First-principles data

[HISS] triclinic C₁₄H₁₆N₂S₆ (P1̄), pressurized to 4 GPa: theoretical band gap = 1.69 eV
[DFT-r2SCAN] Sr3Cu2O5 (Immm), at 600 K: cubic forces at classical thermal displacements percent of harmonic = 23, four phonon percent of heat carrying phonons scattering = 9, tunnelling percent of conductivity = 14
[DFT-r2SCAN] monoclinic TaRh₂Pt₄ (C2/m): plasma frequency = 3.89 eV, rms Fermi velocity = 3.12 ×10⁵ m/s, resistivity times mean free path = 11.3 ×10⁻¹⁶ Ω m², lowest plasma frequency = 3.30 eV, highest plasma frequency = 4.24 eV, resistivity times mean free path along best axis = 9.71 ×10⁻¹⁶ Ω m²
[HSE06+D3] orthorhombic BiN₂F₅ (Immm), -1.5% (100) biaxial strain: longest distance from Bi to its first shell of neighbours = 2.138 Å, strain normal to the (100) plane = 0.102 %
[HSE06 + SOC] trigonal cadmium hexacyanoosmate(II) (Cd₂Os(CN)₆) (P3̄1m), electron transport: Seebeck coefficient at 300 K (doping 1e+18 per cm³) = -444 μV/K, Seebeck coefficient at 300 K (doping 1e+19 per cm³) = -251 μV/K, Seebeck coefficient at 300 K (doping 1e+20 per cm³) = -94 μV/K, Seebeck coefficient at 300 K (doping 1e+21 per cm³) = -69 μV/K
[r²SCAN+rVV10] beta-V2O5 (P21/m): volume = 11.1 Å³ per atom [lab value: V2O5 (Pmmn): volume = 12.65 Å³/atom (diffraction)]
[PET-OMat-S (machine-learned potential)] orthorhombic NbV₃C₄ (Pmm2): bulk modulus = 194 GPa
[revPBE+D3] Na2O2 (P-62m): theoretical band gap = 2.00 eV
[HSE06 + SOC] tetragonal ordered PtSe₀.₂₅S₀.₇₅ (P4̄m2): undoped Seebeck coefficient with scattering by density of states (900 K) = -285 μV/K
[r²SCAN with HSE06 band edges] rhombohedral ordered Ga₀.₅Al₁.₅O₃ (R3̄), silicon-for-gallium substitution, at the defect's most favorable μ limit: formation energy with Fermi level at valence band top (charge +1) = -2.78 eV, formation energy with Fermi level at valence band top (charge -1) = 10.18 eV
[r²SCAN+rVV10 with HSE06 band edges] interface between Pt(001) and thortveitite-type Y₂Si₂O₇(110): electron barrier = 3.21 eV
[DFT-r2SCAN] Sr6N3H2Cl (P-3m1): field gradient Vzz (H) = 0.022 ×10²¹ V/m², field gradient's asymmetry (H) = 0.00, quadrupole coupling size (H) = 0.0015 MHz, highest NQR line (H) = 0.0011 MHz, field gradient Vzz (Cl) = 2.10 ×10²¹ V/m², field gradient's asymmetry (Cl) = 0.00
[DFT-r2SCAN] orthorhombic LaPdIn₂ (Cmcm), (021) face, top layer La, then In: surface energy = 0.88 J/m²
[DFT-r2SCAN] hexagonal AgCuGa₂O₄ (P6̄m2), calculated at 600 K: lattice thermal conductivity within one 100 nm grain (a) = 6.6 W/(m K), lattice thermal conductivity within one 100 nm grain (b) = 6.6 W/(m K), lattice thermal conductivity within one 100 nm grain (c) = 7.7 W/(m K)
[r²SCAN+rVV10] rhombohedral Ta₃VSe₈ (R3̄m): log moment slope with log volume = 0.36, hydrostatic bulk modulus = 31.9 GPa
[r²SCAN+rVV10] YbYCl6 (C2): energy above hull = 15 meV/atom, cohesive energy = 4.35 eV/atom, density = 3.38 g/cm³, formation energy with spin-orbit coupling = -2.551 eV/atom
[OFR2] Si4Ge3C (P-43m): density of states within about 0.4 eV of the Fermi level = 0.088 states/eV per atom, energy of mixing from SiC and SiGe in the F-43m structure = 254.5 meV/atom
[DFT-r2SCAN] tetragonal WFe₃Al₂ (P4/mmm): shear modulus = 91.7 GPa, Young's modulus = 229 GPa, Poisson ratio = 0.25, density = 8.75 g/cm³, hydrostatic bulk modulus = 151 GPa, universal anisotropy index = 0.79
[MACE-MPA-0 (machine-learned potential)] orthorhombic Ba₄ZnCuH₁₂ (Cmmm): shear modulus (Hill average) = 23.51 GPa, Young's modulus (Hill average) = 59.05 GPa, highest zone-centre vibration of the computed cell = 1527 cm⁻¹, Poisson's ratio (Hill average) = 0.256, longitudinal speed of sound in a polycrystal = 3.962 km/s, transverse speed of sound in a polycrystal = 2.269 km/s
[r²SCAN with HSE06 band edges] NASICON-type NaHf₂(AsO₄)₃, molybdenum-for-arsenic substitution, at the defect's most favorable μ limit: formation energy with Fermi level in mid gap = 0.25 eV
[DFT-r2SCAN] triclinic Y₂MnC₄ (P1̄): net moment = 0.00 μB per atom
[DFT-r2SCAN] orthorhombic Rh₅Ga₂As (Pbam), (010) face: work function = 4.62 eV
[r²SCAN+U+rVV10] triclinic C₇H₉CoNO₇ (P1̄): mean Bader charge (N) = -1.35 e, mean Bader charge (H) = 0.46 e, mean Bader charge (Co) = 1.47 e, mean Bader charge (C) = 0.66 e, mean Bader charge (O) = -1.27 e
[r²SCAN+rVV10] MgCdSn2P4 (I-4), (121) surface: surface energy = 0.95 J/m²
[r²SCAN+rVV10] glassy (SiO₂)₀.₆₆₇(P₂O₅)₀.₁₇₃(B₂O₃)₀.₁₆ (remark: a learned potential made the glass; the cells have voids): density = 2.26 g/cm³
[HSE06 + SOC] tetragonal yttrium digermanate (Y₂Ge₂O₇) (P4₃2₁2), electron transport: Seebeck coefficient at 600 K (doping 1e+18 per cm³) = -484 μV/K, Seebeck coefficient at 600 K (doping 1e+19 per cm³) = -289 μV/K, Seebeck coefficient at 600 K (doping 1e+20 per cm³) = -119 μV/K
[HSE06 + SOC] monoclinic Sr₃CaSn₄O₁₂ (Pm), electron transport: Seebeck coefficient at 300 K (doping 1e+18 per cm³) = -360 μV/K, Seebeck coefficient at 300 K (doping 1e+19 per cm³) = -174 μV/K, Seebeck coefficient at 300 K (doping 1e+20 per cm³) = -50 μV/K
[SOGGA] hexagonal ZrNi₂Zn₃ (P6/mmm): energy of formation = -0.35 eV per atom
[PET-MAD-S 1.6 (machine-learned potential)] monoclinic MgGaTlSe₂Te₂ (C2) (remark: without LO-TO splitting): top optical phonon = 265 cm⁻¹
[DFT-r2SCAN] tetragonal CaGa₂SiN₄ (I4̄2m), (100) face, d_slab = 4.9 Å: theoretical smallest direct gap = 0.532 eV
[r²SCAN+rVV10] orthorhombic Cs₂USe₃ (Cmcm): energy above hull = 40 meV/atom, cohesive energy = 4.13 eV/atom, density = 5.08 g/cm³, formation energy with spin-orbit coupling = -1.522 eV/atom
[DFT-HSE06] β-lithium orthophosphate (Pmn2₁), sulfur-for-oxygen substitution, at (0.21, 0.69, 0.4) on the 4b Wyckoff position: transition level above valence band (+1/0) = 1.24 eV, transition level below conduction band (+1/0) = 6.77 eV, transition level above valence band (0/-2) = 7.67 eV, transition level below conduction band (0/-2) = 0.34 eV